Simulation summary

We ran GW (G0W0 from HSE06) on monoclinic Ag2HgGeTe3Se in Cm and found that its calculated Eg (direct) is 0.64 eV, its Z_VBM is 0.74, its quasiparticle renormalization factor Z at the CBM is 0.75, its calculated energy gap including spin-orbit interaction is 0.57 eV and its calculated smallest direct gap including spin–orbit coupling (SOC) is 0.57 eV. We ran r²SCAN with HSE06 band edges on the S self-interstitial in hexagonal Na6MgS4 in P6_3mc and found that its (2+/+) defect level above the top of the valence band is 0.25 eV, its (2+/+) defect level below the bottom of the conduction band is 3.31 eV, its (+/0) defect level above the top of the valence band is 0.58 eV, its (+/0) defect level below the bottom of the conduction band is 2.98 eV, its (0/−) defect level above the top of the valence band is 2.52 eV and its (0/−) defect level below the bottom of the conduction band is 1.04 eV. When orthorhombic Ca4Bi6O13 in Amm2 is calculated with r2SCAN (remark: signs depend on the cell's orientation), the nonlinear optical coefficient d32 is 4.17 pm/V, the nonlinear optical coefficient d33 is 1.70 pm/V and the nonlinear optical coefficient d31 is -0.86 pm/V. We ran r²SCAN+SOC on n-type carriers in rhombohedral Rh2(SO4)3 in R-3 (remark: The electrons are so heavy that they may hop rather than move in bands, which the calculation assumes) and found that its (PF/τ)_max (300 K) is 8.9 ×10¹⁰ W/(m K² s), its (PF/τ)_max (600 K) is 8.2 ×10¹⁰ W/(m K² s) and its (PF/τ)_max (900 K) is 7.4 ×10¹⁰ W/(m K² s). We ran r²SCAN+U on triclinic CuNi9O10 in P-1 and found that its B0 is 209 GPa. We ran r2SCAN on the interface between crystalline Ti3Nb and a-Al2O3 (remark: a learned potential made the glass) and found that its work function of the separated electrode is 4.048 eV and its unrelaxed Wad is 4.363 J m⁻². When tetragonal Ti2W in I4/mmm is calculated with r2SCAN, the Vzz(Ti) is -0.41 ×10²¹ V/m², the EFG asymmetry parameter η at the Ti site is 0.00, the Ti quadrupolar coupling magnitude is 2.42 MHz, the frequency of the uppermost Ti NQR line is 0.520 MHz, the Vzz(W) is 12.7 ×10²¹ V/m² and the EFG asymmetry parameter η at the W site is 0.00. When C40 VSi2 is calculated with PBE, the ΔHf is -0.5 eV atom⁻¹. As measured, it has a formation enthalpy of -112.4 kJ/mol, or -0.3883 eV/atom (powder, high-temperature calorimetry). When the (112) orthorhombic NbNiAl surface in Imma is calculated with r2SCAN, the specific surface energy is 2.5 J m⁻². When cubic CuV2S4 in F-43m is calculated with r2SCAN, the Vzz(V) is -1.57 ×10²¹ V/m², the EFG asymmetry parameter η at the V site is 0.00, the V quadrupolar coupling magnitude is 1.97 MHz and the frequency of the uppermost V NQR line is 0.423 MHz. We ran Stillinger-Weber (force field) on monoclinic ordered Cd0.8Zn0.2S0.2Te0.2Se0.6 in C2 (ε_[010] = +2.4%, uniaxial) and found that its E_strain is 3.104 meV/atom and its longitudinal stress in uniaxial tension (+) or compression (−) is 1.539 GPa. When a H interstitial defect in orthorhombic ordered Mg0.75Zn0.25O in Cmmm (under the most favorable growth conditions for the defect) is calculated with r²SCAN with HSE06 band edges, the energy of formation for net charge 0 with the electron chemical potential at the VBM is 4.25 eV and the energy of formation for net charge -1 with the electron chemical potential at the VBM is 8.16 eV. When Ge migration by the interstitial mechanism in SiC (4H, charge 0) is calculated with RPA+ on r²SCAN's orbitals (remark: this method missed its lab check), the (0 0 1) in-plane migration barrier is 1.80 eV. We ran r2SCAN on NdY3S6 in P21/m (at 600 K) and found that its phonon frequency below which 50% of the heat is carried for a grain size of 100 nm is 58 cm^-1 and its phonon frequency below which 90% of the heat is carried for a grain size of 100 nm is 138 cm^-1. We ran PBEsol+SOC on tetragonal Ba2Bi in I4/mmm and found that its electron-phonon interaction constant λel-ph is 0.52, its percentage of the electron-phonon coupling constant λ from the three lowest branches is 42 %, its critical temperature for superconductivity is 0.53 K, its Tc^aniso is 0.69 K, its critical temperature Tc estimated with McMillan's equation is 0.59 K and its superconducting transition temperature from the Allen–Dynes formula is 0.60 K. We ran r²SCAN with HSE06 band edges on Pb on Bi's site in Bi12GeO20 in I23 (remark: further charges may be stable) and found that its ZPL position for electron capture by a center of charge 0 is 2.73 eV, its lattice relaxation energy for electron capture by the 0 charge state is 0.79 eV, its mean energy of the phonons coupled to electron capture by a center of charge 0 is 48 meV, its lower-bound estimate of the Huang–Rhys parameter S for electron trapping in charge state 0 is 16.2, its classical electron capture barrier for charge state 0 is 1.20 eV and its photoluminescence peak energy for radiative recombination of a conduction-band electron with the defect in charge state 0 is 1.94 eV. When n-type carriers in tetragonal BaSnF4 in P4/nmm is calculated with r²SCAN+SOC, the thermoelectric power at 600 K and a carrier density of 1e+18 cm⁻³ is -630 uV/K, the thermoelectric power at 600 K and a carrier density of 1e+19 cm⁻³ is -432 uV/K, the thermoelectric power at 600 K and a carrier density of 1e+20 cm⁻³ is -234 uV/K and the thermoelectric power at 600 K and a carrier density of 1e+21 cm⁻³ is -57 uV/K. We ran r²SCAN+rVV10 on monoclinic Hf2MoTi2S5Se5 in Cm and found that its average DOS within approximately ±0.4 eV of the Fermi level is 0.230 states/eV per atom, its spin polarisation near the Fermi level is 36.14 % and its maximum local spin moment is 1.313 μ_B. When an O vacancy in tetragonal Sr3O(CO4) in I4/mcm (Wyckoff position 16l (0.12, 0.62, 0.33)) is calculated with r²SCAN with HSE06 band edges (remark: further charges may be stable), the (2+/0) defect level above the top of the valence band is 3.28 eV, the (2+/0) defect level below the bottom of the conduction band is 3.30 eV, the (0/−) defect level above the top of the valence band is 5.77 eV and the (0/−) defect level below the bottom of the conduction band is 0.81 eV. When monoclinic ordered Mg0.5Cd0.5Se in Cm is calculated with r²SCAN+rVV10 (remark: without LO-TO splitting), the highest optical phonon frequency at Γ is 297 cm^-1. We ran HSE06 on HgMg2ZnSeTe3 in Amm2 and found that its ρ_calc is 5.176 g/cm3, its average nearest-neighbor distance is 2.675 Å, its lattice constant a is 4.448 Å, its lattice parameter b is 8.958 Å, its lattice constant c is 12.50 Å and its average bond length from Zn to its 4 closest atoms is 2.654 Å. When tetragonal Sn3Sb in P4/mmm is calculated with r²SCAN+rVV10, the color coordinate L* is 96, the CIE 1976 a* coordinate is 0.00, the CIELAB b* is 0.00 and the CIELAB chroma C* is 0.00. When rhombohedral Ba8P3NBr4 in R-3m is calculated with r²SCAN+rVV10, the Vzz(P) is 1.26 ×10²¹ V/m², the EFG asymmetry parameter η at the P site is 0.63, the Vzz(N) is 0.64 ×10²¹ V/m², the EFG asymmetry parameter η at the N site is 0.00, the N quadrupolar coupling magnitude is 0.318 MHz and the frequency of the uppermost N NQR line is 0.239 MHz. When NaCaLaH6 in P3 (at 300 K) is calculated with r2SCAN, the median heat-carrier speed in the most thermally conductive direction is 2.3 km s⁻¹ and the median phonon lifetime (heat-carrying modes, κ_max direction) is 2.2 ps.